Computed values

DFT (r2SCAN) run on Mo6Be2C7 [R3m] finished: formation energy from the elements = -0.18 eV per atom
DFT-PBE run on Mn3Fe2OsPt4 [P4/mmm] finished: calculated density = 14.65 g/cm^3, energy relative to competing phases = 39 meV per atom, cohesion energy = 5.50 eV per atom, Fermi-level density of states = 0.38 per eV per atom
r2SCAN linear response, Monte Carlo run on CaCoN [P42/mmc] finished: antiferromagnetic ordering temperature T_N from linear-response exchange parameters = 627 K
DFT-PBE run on VNbO4 [Pmmm], +1.5% biaxial strain in the (001) plane finished: net magnetic moment μ = 0.29 μB per atom
DFT-PBEsol run on ilmenite-type lithium metaniobate finished: atomic volume = 11.0 Å³/atom [expt.: volume 11.26 Å³/atom (diffraction)]
Golden-rule ionisation rates on PBE orbitals with energies corrected to HSE06 run on 20 µm of 3C-Ga3InN4, doped to 2e15 cm⁻³ finished: hole impact-ionization threshold Eth = 3.21 eV
r2SCAN+D4 run on selenium oxydibromide [P212121] finished: net magnetic moment μ = 0.00 μB per atom
G₀W₀@r2SCAN (with r2SCAN's spin-orbit coupling added) run on Hg2CdO2(SO4) [P-1] finished: calculated min. direct gap (G0W0, incl. SOC) = 3.80 eV, lowest direct bandgap relative to the fundamental bandgap (one-shot GW with spin-orbit interaction) = 0.25 eV
DFT-PBEsol run on TiW2CN2 [P-6m2] finished: stiffness matrix element C33 = 868.8 GPa, stiffness matrix element C44 = 251.9 GPa, direction-averaged Drude plasma frequency = 2.573 eV, in-plane Drude plasma frequency = 3.005 eV, intraband plasma frequency ωp (E ∥ c) = 1.341 eV, direction-averaged resistivity scaling figure of merit (ρ0λ) = 25.76 10⁻¹⁶ Ω m²
DFT (r2SCAN) run on SrRu3C [Pm-3m] finished: formation energy from the elements = 0.40 eV per atom
hybrid DFT (HSE06) run on Na2HgO2 [I4/mmm] finished: atomic volume = 15.6 Å³/atom [expt.: volume 15.49 Å³/atom (diffraction)]
DFT (r2SCAN) run on Pd2ZrS4 [I41/a] finished: K0 = 118 GPa
DFT (r2SCAN) run on rock-salt HfN [Fm-3m] finished: resistivity ρ at 300 K = 15.8 μΩ-cm [expt.: resistivity 33 μΩ cm (rock-salt, bulk, approximate)]
r2SCAN+rVV10 run on GeB4O8 [Ccce] finished: calculated smallest valence-to-conduction band separation at the same k-point = 5.83 eV
r2SCANh run on Li2BaSi [R-3m] finished: formation energy from the elements = -0.32 eV per atom
DFT (r2SCAN) run on B1 lead monosulfide, under 1.5 GPa finished: calculated band gap = 0.61 eV [expt.: PbS (Fm-3m) at ambient pressure: band gap 0.42 eV (300 K)]
PBE+D3(BJ) run on HfSSe [P3m1] finished: static k value = 35.5 [expt.: HfSSe (CdI2 type, P-3m1): static permittivity 37 (in the basal plane, 298 K, from oscillator fit to reflectance, infrared reflectance)]
DFT (r2SCAN) run on NaZn2ScS4 [P-3m1] finished: calculated density = 3.41 g/cm^3, energy relative to competing phases = 20 meV per atom, cohesion energy = 3.96 eV per atom
r2SCAN+D3(BJ) run on copper monoiodide [P3m1], isolated sheet, N = 2 layers finished: energy of cleavage = 0.29 J/m^2
DFT (r2SCAN) run on strontium metatantalate [P4/mmm] finished: formation energy from the elements = -3.27 eV per atom
DFT-PBEsol run on KNaSn2O3 [Cm] finished: calculated density = 4.14 g/cm^3
r2SCAN+rVV10 run on AgGaI4 [I-4] finished: formation energy from the elements = -0.48 eV per atom
PBE+D3(BJ) run on MgZnI4 [P2/m], sheet, 2 layers finished: energy of cleavage = 0.23 J/m^2
GW (G₀W₀@r2SCAN) run on zinc thioindate [I-4], start: r²SCAN finished: calculated band gap = 3.02 eV [expt.: ZnIn2S4 (layered): band gap 2.87 eV (300 K, E perpendicular to c, absorption)]
DFT (r2SCAN) run on TlFeCr2O8 [C2/m] finished: calculated band gap = 1.70 eV
PW91 run on rock-salt MgSe [Fm-3m], at 3 GPa finished: atomic volume = 19.9 Å³/atom
r2SCAN with independent particles and r2SCAN's gap, at long wavelengths run on 1T-zirconium disulphide finished: independent-particle birefringence Δn in the long-wavelength limit = 0.487, long-wavelength refractive index (IPA) = 2.91 [expt.: refractive index 3.14 (in the basal plane)]
r2SCAN+rVV10 run on Cd2GeSiAs4 [I-4], temperature: 300, grain: 50 finished: LTC in the direction of easiest heat flow at 300 K from the phonon Boltzmann equation at the r2SCAN level = 6.96 W/(m·K), lattice thermal conductivity along the least conductive direction at 300 K (BTE, r2SCAN) = 6.33 W/(m·K), ratio of maximum to minimum directional lattice thermal conductivity at 300 K from the Boltzmann transport equation with the r2SCAN functional = 1.10, average LTC at 300 K excluding isotope scattering, from r2SCAN Boltzmann transport calculations = 6.83 W/(m·K), average frequency-normalised phonon linewidth at 300 K (Boltzmann transport, r2SCAN) = 1.2 %, Λ50 at 300 K (phonon BTE, r2SCAN) = 216.2 nm
DFT (r2SCAN) run on WRe2B [Pnma] finished: calculated density = 18.63 g/cm^3, energy relative to competing phases = 13 meV per atom, cohesion energy = 7.55 eV per atom, Fermi-level density of states = 0.46 per eV per atom
DFT-PBEsol run on Ga2AlPAs2 [P3m1], neutral vacancy on the Al sublattice, supercell of 24 atoms finished: calculated width of the largest electronic gap close to EF = 0.648 eV, calculated energy gap between occupied and unoccupied states = 0.000 eV
HSE06+D3 run on Ag3PS4 [I-42m] finished: atomic volume = 20.9 Å³/atom [expt.: Ag3PS4 (Pmn21): volume 21.32 Å³/atom (diffraction)]
AMSET without the carriers' screening of phonons (r2SCAN's bands fitted to HSE06's, with spin-orbit coupling) run on NaScTe2 [R-3m], temperature: 600, bands: hse06, carriers: electrons, doping: 19 finished: electron mobility at 600 K (AMSET) = 13 cm2/V·s, AMSET-calculated n-type mobility at 600 K along the axis with the second-highest mobility = 15 cm2/V·s, ratio of POP to total scattering rate for electrons in the pristine crystal at T = 600 K = 98 %, polar optical phonon scattering rate of electrons in the pure crystal at 600 K = 222.8 per ps, AMSET-calculated mobility at 600 K for an electron concentration of 10¹⁹ cm⁻³ = 12 cm2/V·s, n-type electrical conductivity from AMSET at a carrier density of 10¹⁹ cm⁻³ and T = 600 K = 19 S/cm